Calculated properties

trigonal Fe₂Pt₇ intermetallic (P-31m) was studied in MACE-MPA-0 (machine-learned potential), where its cell volume per atom equals 15.0 A^3/atom.
monoclinic C₂H₆Mg (P2₁/c) was studied in HSE06+D3, where its cell volume per atom equals 8.3 A^3/atom.
Within r²SCAN+rVV10, tetragonal Ba₂Pt₃AuBi₄ intermetallic (P-4m2) is found to have a cell volume per atom of 26.5 A^3/atom.
Within r2SCAN, monoclinic Cu₂Au₅Zn₂ intermetallic (C2/m) is found to have a cell volume per atom of 15.9 A^3/atom.
Within PET-OMAD-S (machine-learned potential), rhombohedral indium gallium aluminum antimonide (In₃GaAlSb₅) (R3m) is found to have a cell volume per atom of 32.2 A^3/atom.
orthorhombic lithium mercury iodide (LiHgI) (Cmcm) was studied in r²SCAN+rVV10, where its cell volume per atom equals 34.6 A^3/atom.
monoclinic CoNi₂Cu₃Al₆ intermetallic (Pm) (+4.5% biaxial strain in the (001) plane) was studied in r2SCAN (remark: doubtful), where its cell volume per atom equals 12.9 A^3/atom.
orthorhombic rubidium copper uranium telluride (RbCuUTe₃) (Cmcm) was studied in r²SCAN+rVV10, where its cell volume per atom equals 32.9 A^3/atom.
As measured, Mn3Sn (P63/mmc) has a volume of 15.77 Å³/atom (diffraction). hexagonal Mn₃Sn was studied in r2SCAN, where its cell volume per atom equals 16.5 A^3/atom.
Within r2SCAN, triclinic copper indium aluminum selenide (Cu₄In₃AlSe₈) (P1) is found to have a cell volume per atom of 23.8 A^3/atom.
hexagonal BaSr₂Zn₆ intermetallic (P6/mmm) was studied in r2SCAN, where its cell volume per atom equals 26.2 A^3/atom.
Within r2SCAN, monoclinic silver indium hafnium oxide (Ag₃InHfO₅) (P2₁/m) is found to have a cell volume per atom of 17.7 A^3/atom.
Within r²SCANh, trigonal PbHgSeTe (P3m1) is found to have a cell volume per atom of 37.4 A^3/atom.
orthorhombic ScNi₂SiH (Cmcm) was studied in r2SCAN, where its cell volume per atom equals 11.4 A^3/atom.
Within r2SCAN, InP2O4Br (P4/mmm) is found to have a cell volume per atom of 13.1 A^3/atom.
orthorhombic lanthanum yttrium titanium oxide (LaYTiO₅) (Pnma) was studied in r²SCAN+rVV10, where its cell volume per atom equals 14.3 A^3/atom.
Within r²SCAN+rVV10, monoclinic C₁₀H₁₈N₂O₆Zn₂ (P2₁/c) is found to have a cell volume per atom of 7.9 A^3/atom.
Within r2SCAN, pyrochlore Y₂V₂O₇ is found to have a cell volume per atom of 11.4 A^3/atom.
Within HSE06, orthorhombic Hf₃Rh₆Zn₂Ga intermetallic (Immm) is found to have a cell volume per atom of 15.2 A^3/atom.
orthorhombic Ti₂PtCuAl₄ intermetallic (Amm2) was studied in PBEsol, where its cell volume per atom equals 15.3 A^3/atom.
tetragonal lanthanum cerium mercury oxide (LaCeHgO₂) (I4mm) was studied in r2SCAN, where its cell volume per atom equals 21.8 A^3/atom.
Within r2SCAN, orthorhombic Hf₂Al₃ intermetallic (Fdd2) is found to have a cell volume per atom of 17.9 A^3/atom.
Within r2SCAN, rhombohedral BaRu₂Sn intermetallic (R-3m) is found to have a cell volume per atom of 26.8 A^3/atom.
Within r2SCAN, hexagonal Ba₅Al₅Pb intermetallic (P-6m2) is found to have a cell volume per atom of 32.8 A^3/atom.